First-principles data

emplectite BiCuS₂ by r²SCAN+D3 → volume 21 Å³ per atom [observed: volume 21.85 Å³/atom (diffraction)]
As₄SeS₄ (space group C2/c) by r²SCAN+rVV10 → volume 26 Å³ per atom
calcium cadmium phosphide CaCd₂P₂ (space group P3̄m1), -1.2% biaxial strain in the (0001) plane by PET-OMAD-S (machine-learned potential) → volume 21 Å³ per atom [observed: unstrained CaCd2P2 (P-3m1): volume 22.28 Å³/atom (diffraction)]
D022 NbPd3 (space group I4/mmm) by LDA → volume 15 Å³ per atom [observed: volume 15.01 Å³/atom (diffraction)]
Ni₄P₅S₃ (space group R3) by r²SCAN → volume 14 Å³ per atom
GaBP2 (space group P3m1) by PBEsol → volume 16 Å³ per atom
half-Heusler LiInSn (space group F4̄3m) by LDA → volume 24 Å³ per atom [observed: volume 24.80 Å³/atom (diffraction)]
Sb2Te3 (space group R-3m), -0.75% uniaxial strain along [11-20] by LDA → volume 31 Å³ per atom [observed: unstrained Sb2Te3 (R-3m): volume 31.97 Å³/atom (302 K, diffraction)]
AcBiO2Te (space group I4mm) by r²SCAN+rVV10 → volume 22 Å³ per atom
stishovite (SiO2) (space group P42/mnm), at 5 GPa by PET-MAD-S 1.6 (machine-learned potential) → volume 8 Å³ per atom [observed: SiO2 (P42/mnm) at ambient pressure: volume 7.75 Å³/atom (diffraction)]
SrPd₉Sb₂P₃ (space group P6̄2m) by r²SCAN → volume 18 Å³ per atom
KMn₄AsTe₃ (space group Amm2) by r²SCAN+rVV10 → volume 30 Å³ per atom
intermetallic Li₂ScCuAl₄ (space group P4/mmm) by PBE → volume 16 Å³ per atom
intermetallic NbW (space group Cmmm) by PW91 → volume 17 Å³ per atom
NaLiI6O16 (space group P-4), -1.6% biaxial strain in the (100) plane by PBE (remark: doubtful: the cells may differ in a second way, such as a distortion that only some of them made, so their differences needn't come from the stated change) → volume 16 Å³ per atom
intermetallic RuAgRh₂ (space group P3m1) by r²SCAN → volume 15 Å³ per atom
double perovskite NaBa₂ReO₆ by PBE → volume 15 Å³ per atom [observed: volume 14.18 Å³/atom (diffraction)]
intermetallic NbRh₃ (space group Pm3̄m) by PET-OMAD-S (machine-learned potential) → volume 14 Å³ per atom [observed: volume 14.34 Å³/atom (diffraction)]
Ti2TaC3 (space group Immm) by r²SCAN → volume 10 Å³ per atom
LiInTeCl₂ (space group Pmn2₁) by r²SCAN → volume 29 Å³ per atom
K₂BrF (space group P4/mmm) by PBEsol → volume 29 Å³ per atom
calcium bismuth telluride CaBiTe₂ (space group R3̄m) by r²SCAN → volume 34 Å³ per atom
intermetallic Co₃Cu₂ (space group P3̄m1), +3.6% uniaxial strain along [0001] by MEAM (force field) → volume 12 Å³ per atom
lutetium copper zinc sulfide LuCu₃ZnS₄ (space group Cc) by r²SCAN → volume 18 Å³ per atom
potassium silver copper fluoride K₂AgCuF₆ (space group I4/mmm) by r²SCAN → volume 15 Å³ per atom
NaHf4P5 (space group I4/m) by r²SCAN → volume 18 Å³ per atom
antiperovskite Ti₃InC (space group Pm3̄m) by PBEsol+SOC → volume 15 Å³ per atom
gold lead antimonide Au₂PbSb (space group Pmc2₁) by PBEsol → volume 23 Å³ per atom
trirutile ZnSb₂O₆ by r²SCAN → volume 11 Å³ per atom [observed: volume 11.19 Å³/atom (diffraction)]
VF3 (space group P42/mnm) by r²SCAN → volume 12 Å³ per atom [observed: VF3 (R-3c): volume 12.95 Å³/atom (diffraction)]
magnesium silver germanide Mg₂AgGe (space group Fm3̄m) by r²SCAN → volume 18 Å³ per atom
intermetallic TiTaRu₂ (space group P4/mmm) by LDA → volume 14 Å³ per atom